Calculated properties

[PBEsol+DMFT] LaNb2Si2C (space group P4/mmm): electronic specific heat coefficient = 7.746 mJ/(mol K²)
[DFT (r2SCAN)] Mn5ON4 (space group Immm): energy above the convex hull = 25 meV/atom, atomization energy per atom = 4.64 eV/atom, N(E_F) = 0.32 per eV per atom, Sommerfeld constant without mass enhancement = 7.5 mJ/(mol K²), crystallographic density D_x = 6.07 g/cm^3
[PBEsol+DMFT] W2Ru3Ir3 (space group P-6m2): electronic specific heat coefficient = 9.000 mJ/(mol K²)
[a learned potential, harmonic, on a structure that the potential relaxed and DFT didn't] orthorhombic NdFeO3: edge ratio ν_high/ν_low of the lowest-lying vibrational band gap predicted by an ML potential (1 for a gapless spectrum) = 1, zero-point vibrational energy (ZPVE) from a machine-learning interatomic potential = 59.5 meV/atom, MLIP vibrational entropy S_vib at 298 K = 104.0 J/(mol K) [observed: standard entropy = 123.9 J/(mol K) (298.15 K)]
[DFT (LDA)] ScIr2In (space group Fm-3m): min. optical phonon freq. at Γ (imag. as negative) = 140.1 cm^-1, α_V/3 (300 K) = 8.010 ppm/°C, mean Gruneisen parameter ⟨γ⟩ (300 K) = 2.059, heat capacity at constant pressure (300 K) = 95.92 J/(mol K), S_298.15 = 136.28 J/(mol K)
[DFT (r2SCAN)] Pt6In5B2 (space group P-62m): energy above the convex hull = 50 meV/atom, atomization energy per atom = 5.00 eV/atom, N(E_F) = 0.21 per eV per atom, Sommerfeld constant without mass enhancement = 6.5 mJ/(mol K²), crystallographic density D_x = 13.03 g/cm^3, energy of formation including the spin-orbit interaction = -0.474 eV/atom
[DFT (r2SCAN)] La4CoSn2 (space group I4/mmm): energy above the convex hull = 54 meV/atom, atomization energy per atom = 4.45 eV/atom, N(E_F) = 0.47 per eV per atom, Sommerfeld constant without mass enhancement = 7.77 mJ/(mol K²), crystallographic density D_x = 6.36 g/cm^3, energy of formation including the spin-orbit interaction = -0.602 eV/atom
[DFT (r2SCAN)] Heusler Pd2ZrAl (space group Fm-3m): energy above the convex hull = 27 meV/atom, atomization energy per atom = 5.20 eV/atom, N(E_F) = 0.64 per eV per atom, Sommerfeld constant without mass enhancement = 6.08 mJ/(mol K²), crystallographic density D_x = 8.30 g/cm^3
[PBEsol+DMFT] Sc3CoCu2 (space group P4/mmm), (110) surface, 8.9 Å film: electronic specific heat coefficient = 13.782 mJ/(mol K²)
[r2SCAN+rVV10] Ba4TiP4 (space group P-43n): C_V at 50 K = 89.1 J/(mol K), C_V at 100 K = 152.1 J/(mol K), C_V at 200 K = 197.1 J/(mol K), C_V at 298 K = 210.6 J/(mol K), C_V at 600 K = 220.5 J/(mol K), C_V at 1000 K = 223.2 J/(mol K)
[DFT (r2SCAN)] MnCo2Pt9 (space group P4/mmm): energy above the convex hull = 0.0 meV/atom, atomization energy per atom = 5.58 eV/atom, N(E_F) = 0.80 per eV per atom, Sommerfeld constant without mass enhancement = 22.8 mJ/(mol K²), crystallographic density D_x = 18.21 g/cm^3, energy of formation including the spin-orbit interaction = -0.242 eV/atom
[DFT (r2SCAN)] Sc6InSn (space group P4/mmm): energy above the convex hull = 14 meV/atom, atomization energy per atom = 4.16 eV/atom, N(E_F) = 0.70 per eV per atom, Sommerfeld constant without mass enhancement = 13.12 mJ/(mol K²), crystallographic density D_x = 4.53 g/cm^3, energy of formation including the spin-orbit interaction = -0.433 eV/atom